DFT results

At the r²SCAN level, Sc2MoGa5 in I4mm shows a maximum ρλ over the transport axes of 23.2 ×10⁻¹⁶ Ω m².

At the r²SCAN level, ordered MgS0.2Te0.8 in R3m shows a minimum optical phonon frequency ω_min at the Γ point (imaginary modes negative) of 28.66 cm-1.

When BaCuFeF7 (Cc) is measured, the volume is 13.19 Å³/atom (diffraction). At the r2SCAN+U level, BaCuFeF7 in C2 shows a cell volume per atom of 13.1 Å³/atom.

According to r2SCAN+rVV10, WOCl4 in I4 has a shear modulus μ of 11 GPa and a Young modulus of 27 GPa.

At the r²SCAN level, La2Ir3AgGe4 in P-4m2 shows a reflectivity (450 nm) of 39 %, a reflectivity (550 nm) of 45 %, a reflectivity (633 nm) of 51 % and a reflectivity (650 nm) of 52 %.

According to r2SCAN with HSE06 band edges, Tb on K's site in K2HfH6 in P-62m has a zero-phonon line for hole capture in charge state +1 of 3.46 eV, a Franck–Condon relaxation energy on hole trapping by the +1 charge state of 0.37 eV, a mean phonon energy ħω for hole capture at q = +1 of 89 meV, a classical barrier ΔE_b for non-radiative hole capture in the +1 charge state of 6.47 eV, a luminescence peak if a centre of charge +1 captures a hole radiatively of 3.09 eV and a spectral width of the emission at T = 300 K (h⁺ capture, initial q = +1) of 0.44 eV.

At the r²SCAN level, CaAu5Zn in I-4m2 shows an absorption cross section per unit volume of a small sphere in water from 400 to 700 nm of 26 μm²/μm³ and an absorption cross section per unit volume of a small sphere in water from 700 to 1350 nm of 4.0 μm²/μm³.

According to r²SCAN, CaPt2B2C in I4/mmm has an imaginary part of the interband dielectric function at 3 eV of 14 and an imaginary part of the interband dielectric function at 5 eV of 5.6.